Computed values

Within hybrid DFT (HSE06), trigonal IrCuS3 (P3m1, #156) is found to have a computed VBM–CBM gap of 0.96 eV.

hexagonal Pb3La5Sb (P63/mcm, #193) was studied in DFT (r2SCAN), where its D_calc equals 7.73 g/cm3, its decomposition energy (negative if stable) equals 76 meV atom⁻¹, its E_coh equals 4.33 eV per atom and its electronic density of states at the Fermi level N(EF) equals 0.29 per eV per atom.

Within an independent-particle absorption spectrum (r2SCAN, shifted to HSE06's gap), orthorhombic ScCuBaS3 (Cmcm, #63) is found to have an independent-particle electronic dielectric constant of 6.47, a long-wavelength birefringence in the independent-particle approximation of 0.141, a zero-frequency IPA refractive index n(0) of 2.54, a spread in the absorption edge across light polarizations of 0.61 eV and a computed optical absorption edge minus bandgap of 0.69 eV.

Within DFT (r2SCAN), orthorhombic GaAl2N3 (Immm, #71) (fixed Sc2GaN3 cell) is found to have a wavenumber of the lowest-lying optical phonon at the Brillouin zone centre (negative if imaginary) of -207.5 1/cm.

Within DFT (r2SCAN), cubic CuPd6Eu2 (Fm-3m, #225) is found to have a heat of formation of -0.48 eV per atom.

Within DFT (r2SCAN), orthorhombic Al4FeW (F222, #22) is found to have a magnetization M of 0.33 μB per atom.

rhombohedral Mn2Rb3O8 (R-3m, #166) (double counting: following, kelvin: 600) was studied in PBEsol+DMFT at 600 K, where its magnetic-ion contribution to the states at the poorer edge of the DMFT gap (0 if there is no gap or a wide band sets it) equals 0.0 %.

tetragonal CrMnGeO6 (P42nm, #102) was studied in r2SCAN+U, where its G equals 126 GPa and its Young's modulus of elasticity equals 325 GPa.

Within DFT (PBE), PtCoO2 (R-3m) (+4.5% biaxial strain in the (0001) plane) (remark: doubtful) is found to have a N(E) within ~0.2 eV of EF of 0.117 states/eV per atom.

cubic TaK3Se4 (I-43m, #217) was studied in hybrid DFT (HSE06), where its computed VBM–CBM gap equals 2.87 eV.

cubic TiKCs2F6 (Fm-3m, #225) was studied in DFT (r2SCAN), where its D_calc equals 4.12 g/cm3, its decomposition energy (negative if stable) equals -47 meV atom⁻¹ and its E_coh equals 4.58 eV per atom.

orthorhombic Mn2ThGeC (Cmcm, #63) was studied in DFT (r2SCAN), where its maximum local magnetic moment equals 2.88 μ_B, its μ_0M_s equals 0.00 T, its spin polarization ratio at the Fermi energy (absolute value) equals 0.0 % and its energy gain of the FM state over the most stable alternative spin configuration equals -235 meV per magnetic atom.

rhombohedral Al2ScInN4 (R-3m, #166) was studied in DFT (PBEsol), where its lattice thermal conductivity at 300 K, averaged over x, y and z equals 10.99 W m-1 K-1, its κL perpendicular to c at 300 K equals 13.12 W m-1 K-1, its c-axis κ_lat at 300 K equals 6.739 W m-1 K-1, its direction-averaged lattice contribution to the thermal conductivity at 300 K with every element isotopically pure equals 11.00 W m-1 K-1, its wavenumber of the lowest-lying optical phonon at the Brillouin zone centre (negative if imaginary) equals 116.4 1/cm and its average high-frequency dielectric constant equals 7.633.

hcp Zn (P63/mmc, #194) (ε_biax = +4.5% in the (11-20) plane, all other strains zero) was studied in DFT (PBEsol), where its N(E) within ~0.2 eV of EF equals 0.234 states/eV per atom, its average vF equals 13.10 10⁵ m/s, its isotropically averaged Drude plasma energy equals 8.998 eV, its directionally averaged resistivity–mean free path product equals 9.079 10⁻¹⁶ Ω m² and its direction-averaged in-plane stress σip (positive for tension) equals 7.138 GPa. In the lab, unstrained Zn (P63/mmc) shows a plasma energy of 10.01 eV.

trigonal Sn3STe2 (P-3m1, #164) was studied in PET-OMAD-S (machine-learned potential), where its V/N equals 28.3 A^3/atom.

BaSr3CaPt5 (Cmcm) was studied in r2SCAN+rVV10, where its heat of formation equals -0.82 eV per atom.

Within DFT (PBEsol), tetragonal Mo3Nb3N4 (P4mm, #99) is found to have a N(E) within ~0.4 eV of EF of 0.367 states/eV per atom.

Within DFT (r2SCAN), monoclinic ZrULi4N4 (P2/m, #10) is found to have a heat of formation of -1.20 eV per atom.

Within DFT (r2SCAN), rutile-type ZrO2 (P42/mnm) is found to have a V/N of 12.8 A^3/atom. In the lab, ZrO2 (P21/c) shows a volume of 11.72 Å³/atom (diffraction).

Within r2SCAN+rVV10, a two-dimensional crystal of monoclinic SiS2 (P21/c, #14) (3 monolayers) is found to have a cleavage energy Ecl of 0.23 J/m^2.

Within PET-OMat-S+D3(BJ) (machine-learned potential), half-Heusler CoTiSb is found to have a V/N of 16.4 A^3/atom.

Within r2SCAN+D4, averaged at 300 K, trigonal Bi3SI7 (P3m1, #156) is found to have an average effective mass of holes of 2.36 m0.

Within DFT (PBE), rhombohedral Ir3Ce (R-3m, #166) is found to have a V/N of 18.1 A^3/atom. Measurements on it find a volume of 17.65 Å³/atom (diffraction).

spinel MgRh2O4 (Fd-3m) was studied in DFT (PBEsol), where its wavenumber of the lowest-lying optical phonon at the Brillouin zone centre (negative if imaginary) equals 173.8 1/cm, its lattice thermal conductivity at 300 K, averaged over x, y and z equals 45.55 W m-1 K-1 and its direction-averaged lattice contribution to the thermal conductivity at 300 K with every element isotopically pure equals 45.80 W m-1 K-1.